Compound & Symmetry & Case & Functional & Remark & Result & experiment \\
\hline
MnCo$_3$Ge$_2$ & P$\bar{3}$m1, No. 164 & - & r2SCAN & - & resistivity times mean free path along worst axis 18.9 ×10⁻¹⁶ Ω m²; spin polarisation of current 87 % & - \\
barium iron tantalate & Fm$\bar{3}$m, No. 225 & neutral iron-on-tantalum antisite defect, 40-atom host supercell, chemical potentials taken from the elemental phases & LDA & not the ground state; doubtful: it includes the strain energy of another functional's geometry & formation energy 7.22 eV & - \\
SrPd2Ag & R-3m & - & r2SCAN & - & reflectance (450 nm) 53 %; reflectance (550 nm) 56 %; reflectance (633 nm) 58 %; reflectance (650 nm) 58 % & - \\
Ta$_2$Pt$_9$Ag & P4/mmm, No. 123 & - & r2SCAN & - & unscreened plasma energy of free electrons 3.18 eV; least unscreened plasma energy over polarisations 2.74 eV; sunlight absorbed by an opaque piece 40 %; daylight through a 10 nm film 12 %; width of hyperbolic range 0.00 eV; mean interband ε2 from 800 to 2500 nm 35 & - \\
strontium hexafluoroplumbate & R$\bar{3}$, No. 148 & - & HSE06 & - & volume 22.4 Å³ per atom & SrPbF6 (P42/mmc): volume 15.20 Å³/atom (diffraction) \\
cuprite copper(I) oxide & - & zinc-on-copper substitution neighboring a chlorine-on-oxygen substitution & HSE06 & Cl_O–Zn_Cu(+2) is lower with its parts further apart; shallow levels aren't counted & highest stable charge 2 e & - \\
Cd$_4$Hg$_3$Se$_2$Te$_5$ & P1, No. 1 & - & HISS+SOC & - & calculated widest gap near the Fermi level 0.646 eV; calculated gap between filled and empty levels 0.646 eV & - \\
HfMoGa & Imma, No. 74 & - & r2SCAN & - & mean Bader basin volume (Hf) 15.8 Å³; mean Bader basin volume (Mo) 19.3 Å³; mean Bader basin volume (Ga) 16.6 Å³ & - \\
ScRuZn$_2$ & Fm$\bar{3}$m, No. 225 & (1 1 1) facet & r2SCAN & - & surface energy 1.38 J/m² & - \\
SrLa$_2$ThB$_4$O$_{12}$ & P$\bar{1}$, No. 2 & temperature: 300 & Boltzmann equation in PET-MAD, on a structure that the potential relaxed and DFT didn't & - & mean lattice thermal conductivity at 300 K by the Boltzmann equation in a learned potential 0.91 W/(m K); lattice thermal conductivity in its best direction at 300 K by the Boltzmann equation in a learned potential 1.06 W/(m K); lattice thermal conductivity in its worst direction at 300 K by the Boltzmann equation in a learned potential 0.69 W/(m K); ratio of the best direction's lattice thermal conductivity to the worst's at 300 K by the Boltzmann equation in a learned potential 1.53; mean lattice thermal conductivity with one isotope of each element at 300 K by the Boltzmann equation in a learned potential 0.92 W/(m K); mean width of the phonons, as a share of their frequency, at 300 K by the Boltzmann equation in a learned potential 6.52 % & - \\
Li$_3$UN$_3$ & P$\bar{3}$1m, No. 162 & - & HSE06 & - & calculated least direct gap 3.11 eV; calculated band gap with spin-orbit coupling 2.41 eV; density 6.27 g/cm³; energy above competing phases 164 meV/atom & - \\
SrCdInGa$_2$ & I$\bar{4}$m2, No. 119 & - & r2SCAN & - & interband ε2 (3 eV) 18; interband ε2 (5 eV) 4.8 & - \\
NaPbInF6 & P42nm & - & r2SCAN & - & formation energy -2.76 eV per atom & - \\
AlB$_2$P$_2$As & I$\bar{4}$m2, No. 119 & (1 0 0) facet, 6.9-Å-thick slab & HSE12 & - & surface ionization energy 5.16 eV & - \\
non-crystalline WY (atomic ratio W:Y = 59:41) & - & - & r2SCAN & a learned potential made the glass & density 10.613 g/cm³; mean coordination 12.307; mean bond length 3.155 Å; formation energy 0.415 eV/atom & - \\
stibnite antimony sulfide & Pnma, No. 62 & (2 0 1) facet, terminated by half a plane of S, with S (out of SbS), Sb (out of SbS), Sb and S beneath, from the bulk band edges & HSE06 & - & surface electron affinity 4.26 eV & - \\